{"compound": "rhombohedral cadmium carbodiimide", "space_group": "R-3m, No. 166", "system": "+1.5% shear strain between [0001] and [11-20]", "method": "N12", "remark": "without LO-TO splitting", "highest optical phonon frequency at Γ [cm^-1]": 2135}
{"compound": "tetragonal titanium vanadium silicide TiVSi", "space_group": "P4/nmm, No. 129", "system": "+1% uniaxial strain along [100]", "method": "MACE-MPA-0 (machine-learned potential)", "cell volume per atom [Å^3/atom]": 14.3}
{"compound": "trigonal lithium thallium cobalt chloride LiTl3Co2Cl8", "space_group": "P-3m1, No. 164", "method": "r²SCAN+U+rVV10", "cell volume per atom [Å^3/atom]": 26.2}
{"compound": "rhombohedral intermetallic Zr2Be17", "space_group": "R-3m, No. 166", "method": "r²SCAN + SOC", "remark": "The undoped crystal's own electrons and holes change the coefficient by 10 μV/K or more up to 10²¹ per cm³ at 300 K, up to 10²¹ at 600 K and up to 10²¹ at 900 K, and the second set's often at heavier doping and lower temperature too. Those values hang on the overlap, and on giving electrons and holes the same relaxation time", "undoped conductivity σ along lattice vector a divided by scattering time τ at 300 K [×10¹⁸ per Ω m s]": 320, "undoped conductivity σ along lattice vector a divided by scattering time τ at 600 K [×10¹⁸ per Ω m s]": 320, "undoped conductivity σ along lattice vector a divided by scattering time τ at 900 K [×10¹⁸ per Ω m s]": 330, "σcc/τ at zero doping and T = 300 K [×10¹⁸ per Ω m s]": 340, "σcc/τ at zero doping and T = 600 K [×10¹⁸ per Ω m s]": 350, "σcc/τ at zero doping and T = 900 K [×10¹⁸ per Ω m s]": 350}
{"compound": "AuInSn", "space_group": "F-43m", "method": "r2SCAN", "Au-5d N(EF) per eV per Au atom": 0.087, "In-5s N(EF) per eV per In atom": 0.13, "In-5p N(EF) per eV per In atom": 0.23, "Sn-5s N(EF) per eV per Sn atom": 0.075, "Sn-5p N(EF) per eV per Sn atom": 0.33}
{"compound": "orthorhombic Ba4P2O", "space_group": "Cmce, No. 64", "system": "(100) surface", "method": "r2SCAN", "surface formation energy [J/m²]": 0.50}
{"compound": "TiAlN2(001) [P4/mmm] [rock salt (100)]/GeO2(100) [P42/mnm] interface", "method": "r²SCAN+rVV10", "remark": "this method failed a lab check: work of separation", "work of separation (WoS) [J/m²]": 2.33}
{"compound": "ZnTiTeO6", "space_group": "P312", "system": "pH: 7", "method": "a Pourbaix diagram (r²SCAN, with tabulated energies of ions and oxides)", "ΔG_pbx (pH 7, 1.23 V) [eV atom⁻¹]": 0.05, "proportion of atoms other than O and H forming aqueous or gaseous species at 1.23 V and pH 7 [%]": 22, "volume ratio of oxygen-containing solid products to the parent phase at pH 7 and 1.23 V": 0.7}
{"compound": "monoclinic samarium platinum oxide Sm5Pt2O12", "space_group": "C2/m, No. 12", "method": "r2SCAN", "remark": "4f levels left out", "DOS at EF with SOC [per eV per atom]": 0.39}
{"compound": "orthorhombic Al3InPAsSb2", "space_group": "Amm2, No. 38", "method": "HISS", "computed energy band gap [eV]": 1.43}
{"compound": "trigonal calcium palladium platinum oxide Ca2PdPtO6", "space_group": "P312, No. 149", "method": "optB88-vdW", "remark": "doubtful", "reciprocal of the direction-averaged inverse hole effective mass [m₀]": 2.794}
{"compound": "tetragonal Na2MgSiTe4", "space_group": "I-42m, No. 121", "method": "MACE-MPA-0 (machine-learned potential)", "lowest zone-centre optic mode frequency (negative when imaginary) [cm^-1]": 51.67}